Simulation summary

crystal	symmetry	case	observed	functional	mean atomic volume [Å3/atom]
YTh2Se4	No. 12	-	-	r²SCAN+rVV10	28.0
Bi2HgF8	No. 12	-	-	r2SCAN	13.8
strontium nitride iodide	No. 166	-	volume 26.83 Å³/atom (diffraction)	PBE+D3	26.8
Rb2CdI4	No. 139	-	-	MS2	46.0
Hf2S3	No. 12	-	-	r2SCAN	19.8
beta-cristobalite silicon dioxide	No. 122	ε_biax = +2.25% in the (001) plane	unstrained SiO2 (P3121): volume 12.62 Å³/atom (diffraction)	PBEsol	15.7
CePt4Be4	P42/nmc	-	-	r2SCAN	14.0
Cs3Zn4Sb5O18	No. 155	-	-	r²SCAN+rVV10	17.3
In2AlP3	No. 164	-	-	PET-OMAD-S (machine-learned potential)	18.8
ordered Sc0.25Al0.75N	No. 221	-	-	PET-OMAD-S (machine-learned potential)	9.2
rock-salt SnS	Fm-3m	-	volume 24.39 Å³/atom (diffraction)	r2SCAN	24.5
Sc2InN3	No. 139	-	-	PET-OMAD-S (machine-learned potential)	11.6
Ba3P	No. 193	-	-	PBEsol	54.0
ThHf	No. 62	-	-	r2SCAN	27.3
FeVMoO7	No. 146	-	FeVMoO7 (P-1): volume 14.30 Å³/atom (153 K, diffraction)	PBE+U	18.9
Co3Si4O12	No. 12	-	-	r²SCAN+U	11.7
diarsenic trioxide	No. 160	-	As2O3 (P21/c): volume 15.74 Å³/atom (diffraction)	HSE06+D3	17.7
ruthenium diphosphide	No. 71	-	RuP2 (Pnnm): volume 14.42 Å³/atom (diffraction)	vdW-DF	16.0
Ni6Pa2O11	No. 139	-	-	r²SCAN+U	12.5
Rb6Po2S	No. 62	-	-	r²SCAN+rVV10	42.7
Ga2BAs2O8(AsO4)	C2	-	-	HSE06	12.8
NiAs-type PtSn	P63/mmc	-	volume 19.78 Å³/atom (diffraction)	LDA	19.8
silver dicyanamide	No. 152	-	AgC2N3 (Pnma): volume 14.53 Å³/atom (diffraction)	r²SCAN+rVV10	13.3
Sc3CNF2	P2/m	-	-	r²SCAN+rVV10	12.5
Nb3In	No. 225	-	Nb3In (Pm-3n): volume 18.64 Å³/atom (diffraction)	PBE	19.0
TaOs	No. 65	-	-	r2SCAN	16.0
SrCu2P2	No. 139	-	-	PBEsol	16.2
ordered Cs0.5Rb0.5KPt	No. 164	-	-	r²SCAN+rVV10	31.3
Cs2BaO2	No. 122	-	-	HSE06	27.5
MnFe3N4	No. 215	-	-	r2SCAN	10.9
Ag3Sb	No. 59	-	volume 19.03 Å³/atom (diffraction)	PBEsol	18.6
ReGeAs	P21/m	-	-	r2SCAN	16.2